DFT-r2SCAN predicts that tetragonal intermetallic LaCo2Ga2 [P4/nmm] has a calculated band gap of 0.00 eV. GW (G0W0@r2SCAN) predicts that SrZn2P2 [P-3m1] (start: r²SCAN) has a calculated band gap of 1.67 eV. As measured, SrZn2P2 (P-3m1) has a band gap of 1.7 eV (powder, diffuse reflectance). DFT-HSE06 gives tetragonal K2NaPdF6 (potassium sodium palladium fluoride) [I4/mmm] a calculated band gap of 2.69 eV. DFT-r2SCAN predicts that Pd5CuAl6 [Cmmm] has a calculated band gap of 0.00 eV. DFT-HSE06 predicts that Ag7Te4 [P4332] has a calculated band gap of 0.00 eV. B1WC gives Na2Cu2BrClI2 [P3m1] (1 + 1 superlattice) a calculated band gap of 2.63 eV. DFT-HSE06 gives cubic Sr4Zn3Si3O13 [P-43n] a calculated band gap of 4.85 eV. DFT-PBEsol predicts that monoclinic CaPtP6 (calcium platinum phosphide) [C2/m] (with the lattice vectors of SrPtP6) (remark: doubtful: the gap is so narrow that the bands may be crossed or inverted) has a calculated band gap of 0.13 eV. DFT-r2SCAN predicts that tetragonal intermetallic MgYSn2 [I4/mmm] has a calculated band gap of 0.00 eV. DFT-HSE06 gives triclinic niobium trisulfide a calculated band gap of 1.09 eV. In experiments on it, the band gap is 1.0 eV (photoconduction edge). r2SCAN+rVV10 gives Cd(NH3)2B6O10N2H6 [Fdd2] a calculated band gap of 4.85 eV. HSE12 predicts that a sheet of ThSe2Cl2 [C2/m] (2 layers) has a calculated band gap of 2.71 eV. DFT-HSE06 gives tetragonal Ba2AgSbO6 [I4/m] a calculated band gap of 1.86 eV. DFT-r2SCAN predicts that tetragonal Y4LuSb5 (yttrium lutetium antimonide) [I4/m] has a calculated band gap of 0.00 eV. DFT-HSE06 gives La6N2Se3S [C2/m] a calculated band gap of 0.00 eV. DFT-HSE06 predicts that monoclinic Sc2HfO5 (scandium hafnium oxide) [C2/c] has a calculated band gap of 5.84 eV. DFT-HSE06 gives rhombohedral CoCrO3 (cobalt chromium oxide) [R-3] a calculated band gap of 3.84 eV. DFT-HSE06 gives Hf3ZrO8 [I-42m] a calculated band gap of 6.15 eV. DFT-HSE06 predicts that the (110) surface of TaNbWMo [P4mm] (11.3 Å film) has a calculated band gap of 0.00 eV. HSE12 predicts that trigonal NbW3Se7Te [P3m1] (-1.5% [1-100] uniaxial strain) has a calculated band gap of 0.00 eV. DFT-HSE06 gives trigonal cobalt antimonate [P321] a calculated band gap of 1.00 eV. In experiments on CoSb2O6 (P42/mnm), the optical gap is 1.82 eV (powder, UV-visible spectroscopy). r2SCAN+rVV10 predicts that the (100) surface of GaAl4P2As3 [I-4m2] (5.9 Å film) has a calculated band gap of 0.63 eV. optB86b-vdW gives monoclinic In3AsS3 [Cm] a calculated band gap of 0.24 eV. DFT-PBEsol predicts that rhombohedral Ir4NiSi2 (iridium nickel silicide) [R-3m] (biaxial ε∥ = +1.5%, (0001) plane) has a calculated band gap of 0.00 eV. DFT-HSE06 predicts that monoclinic Ba2LaBiO6 (barium lanthanum bismuth oxide) [C2/m] (-4.5% [010] uniaxial strain) has a calculated band gap of 3.66 eV. When unstrained Ba2LaBiO6 (monoclinic double perovskite, C2/m) is measured, the optical gap is 1.77 eV (powder, diffuse reflectance). optB88-vdW predicts that tetragonal intermetallic Ba4ZnIn [P4/mmm] has a calculated band gap of 0.00 eV. DFT-HSE06 gives monoclinic BaTmFe4O7 (barium thulium iron oxide) [P21] (remark: 4f levels left out) a calculated band gap of 2.30 eV. DFT-HSE06 predicts that Bi2TeSe2 [R3m] has a calculated band gap of 0.80 eV. When Bi2TeSe2 (alloy, R-3m) is measured, the band gap is 0.25 eV (ARPES at 10-80 K). r2SCANh gives monoclinic zirconium tetrachloride [P2/c] a calculated band gap of 4.86 eV. DFT-PBEsol gives tetragonal CsHBr2 [I4/mcm] (shear strain of +2.25% between the [110] and [001] directions) a calculated band gap of 4.56 eV. HSE12s gives trigonal SnPb5Se5Te [P3m1] a calculated band gap of 0.62 eV. DFT-HSE06 gives a monoclinic intermetallic Fe7Ga3(1 0 0) slab [C2/m] (12.7 Å thick layer) a calculated band gap of 0.00 eV.